Computed values

1. SrSbF7 (#2): HSE06 hybrid DFT theoretical energy band gap 6.25 eV
2. EuCuScS3 (#63): HSE06 hybrid DFT theoretical smallest direct gap 1.43 eV; vs measured: band gap 1.63 eV (powder, diffuse reflectance)
3. Cr4N (Fdd2), (010) surface, 9.2 Å film: HISS theoretical energy band gap 0.00 eV
4. Co3RhAl4 (#123): r2SCAN meta-GGA mean interband ε″ (800–2500 nm) 25
5. Sr3Zn4Al2 (#12): r2SCAN meta-GGA 11 component of the elastic stiffness tensor in Voigt notation 54.0 GPa, 12 component of the elastic stiffness tensor in Voigt notation 35.7 GPa, 13 component of the elastic stiffness tensor in Voigt notation 19.3 GPa, 22 component of the elastic stiffness tensor in Voigt notation 80.5 GPa, 23 component of the elastic stiffness tensor in Voigt notation 26.0 GPa, 33 component of the elastic stiffness tensor in Voigt notation 63.7 GPa
6. (10-14)-oriented AgCrSe2 surface (#160), outermost layer a half-occupied layer of Ag, subsurface Se, from the bulk band edges: HSE06 hybrid DFT CBM depth below vacuum 4.15 eV
7. amorphous (Nb2O5)0.435(La2O3)0.304(HfO2)0.261: r2SCAN+rVV10 (remark: a learned potential made the glass) harmonic c_V at 500 K 0.444 J/g·K, harmonic c_V at 600 K 0.458 J/g·K
8. Ti (#69): r2SCAN meta-GGA d(log moment)/d(log volume) 2.34, inverse volume compressibility 91.1 GPa; vs measured: Ti (P63/mmc): bulk modulus 105.1 GPa (isothermal)
9. HfO2 (Pca21), Sc on Hf's site next to Ta on Hf's site: HSE06 hybrid DFT metastable trap level E_t − E_v (2-/3-) 5.48 eV, metastable trap depth E_c − E_t (2-/3-) 0.61 eV
10. Ta5Mn3 (#123): vdW-DF-C09 near-Fermi-level density of states (DOS, window half-width ≈ 0.2 eV) 0.376 states/eV per atom
11. K3Cu2PuCl9 (#12): r2SCAN+rVV10 total magnetic moment per atom 0.27 μB per atom
12. Sc3Os3Ge2B (#62): r2SCAN meta-GGA density 10.16 g/cc, energy relative to competing phases 124 meV atom⁻¹, cohesive energy per atom 6.20 eV per atom, density of states at the Fermi energy 0.50 per eV per atom
13. Hf3GeO8 (P-43m): r2SCAN meta-GGA theoretical smallest direct gap 4.93 eV
14. Ta2MoSi2C5 (#156), 36% unlike-species pairs, P3m1 ordering: PET-OMAD-S (machine-learned potential) Debye temperature from elastic constants 444.8 K
15. AlVO4 (C2/m), at 300 K: r2SCAN meta-GGA phonon frequency below which 50% of the heat is carried for a grain size of 100 nm 139 cm^-1, phonon frequency below which 90% of the heat is carried for a grain size of 100 nm 387 cm^-1
16. WMo3Te8 (#44): r2SCAN+SOC hole eff. mass (directional harmonic avg.) 0.558 m0